DFT-PBEsol run on rock-salt HfC (Fm3̄m, #225), -1.5% uniaxial strain along [001] finished: density of electronic states g(E) within roughly 0.2 eV on either side of the Fermi level = 0.143 states/eV per atom, direction-averaged Drude plasma frequency = 3.537 eV, intraband plasma frequency ω_p (E ∥ ab) = 3.546 eV, ω_p ∥ c = 3.517 eV, direction-averaged ρλ = 27.86 10⁻¹⁶ Ω m², ρ_0λ within the basal plane = 27.46 10⁻¹⁶ Ω m²
DFT-r2SCAN run on KAsO₃ (R3̄, #148) finished: calculated E_g^dir = 4.34 eV
DFT-r2SCAN run on IrCuAl (P3m1, #156) finished: average volume per atom = 13.5 A^3/atom
r²SCAN+rVV10 run on Ag₃TeS₃I (R3m, #160) finished: E_f = -0.11 eV per atom
DFT-r2SCAN run on Zr2Sb (I4/mmm) finished: E_f = -0.74 eV per atom
DFT-HSE06 run on Tl₂HgTe₂ (I4̄2d, #122) finished: calculated E_g^dir = 1.15 eV
r²SCAN+rVV10 run on MnRh₂S₄ (Fd3̄m, #227) finished: average volume per atom = 17.7 A^3/atom
DFT-r2SCAN run on BaAc₂Si₂O₈ (R3̄m, #166) finished: ρ = 7.08 g/cc, cohesive energy of the solid = 6.62 eV per atom
WC run on IrCu (P4/mmm, #123) finished: density of electronic states g(E) within roughly 0.2 eV on either side of the Fermi level = 1.497 states/eV per atom, mean carrier speed at the Fermi energy = 3.503 10⁵ m/s, direction-averaged Drude plasma frequency = 7.514 eV, intraband plasma frequency ω_p (E ∥ ab) = 8.046 eV, ω_p ∥ c = 6.315 eV, direction-averaged ρλ = 4.389 10⁻¹⁶ Ω m²
AFQMC on cohesion (against r²SCAN) run on BaTeO₄ (I4₁/a, #88) finished: AFQMC correction to the cohesive energy = -0.03 eV per atom
r²SCAN, of the electrons alone, at long wavelengths run on CsAsF₆ (R3̄, #148) finished: refractive index (RI) = 1.414, birefringence magnitude = 0.012
DFT-PBE run on ScMo₃C₄ (Pm3̄m, #221) finished: E_f = -0.10 eV per atom
DFT-PBE run on Ni₃Re₄O₁₂ (Im3̄, #204) finished: E_f = -1.18 eV per atom
DFT-r2SCAN run on MgNiP (P6₃/mmc, #194) finished: ρ = 4.26 g/cc, cohesive energy of the solid = 3.86 eV per atom, total DOS at the Fermi energy = 0.48 per eV per atom
HSE06+D3 run on PtBrCl (P2₁, #4) finished: average volume per atom = 23.4 A^3/atom
r²SCAN+rVV10, at 0 K, by one route run on Ag₂CdGeS₄ (Pna2₁, #33) finished: P_s = 59.4 μC/cm2
r²SCAN+U run on Cs₃Co₂O₅ (C2/m, #12) (remark: the magnetic order is undecided) finished: maximum local moment m_max = 2.86 μB, saturation magnetisation μ_0M_s = 0.06 T, E(lowest non-FM order) − E(FM) = -232 meV per magnetic atom
DFT-HSE06 run on half-Heusler LiBeAs finished: average volume per atom = 14.2 A^3/atom [lab value: LiBeAs (P4/nmm): volume = 14.57 Å³/atom (diffraction)]
DFT-PBE run on Mo₆Fe₇ μ phase finished: E_f = -0.02 eV per atom
HSE06+D3 run on Nb3TeI7 (P3m1) finished: calculated E_g^dir = 1.12 eV, ρ = 6.56 g/cc, E_hull (compound itself excluded from the hull) = -34 meV atom⁻¹
DFT-r2SCAN run on K₂ZnGeTe₄ (C2, #5) finished: magnetic moment = 0.00 μB/atom
rev-vdW-DF2 run on rhombohedral CrBr₃ finished: orientationally averaged effective hole mass (harmonic average) = 2.795 m_e, maximum atom-resolved spin moment = 2.905 μB [lab value: ordered moment = 2.74 μB (rhombohedral layered, for Cr, 6 K, neutron powder diffraction)]
DFT-PBEsol run on zinc-blende GaN (F4̄3m, #216), +1.6% biaxial strain in the (001) plane finished: lowest zone-center optical phonon frequency (negative if imaginary) = 516.2 1/cm, relative permittivity ε_r (electronic contribution, averaged over directions) = 6.050 [lab value: unstrained GaN (zinc blende, F-43m): electronic permittivity = 5.35 (single crystal, 300 K)]
PBE+D3(BJ) run on Sb₂SeTe₂ (R3m, #160), two-dimensional structure, 2 layers finished: energy of cleavage = 0.50 J/m^2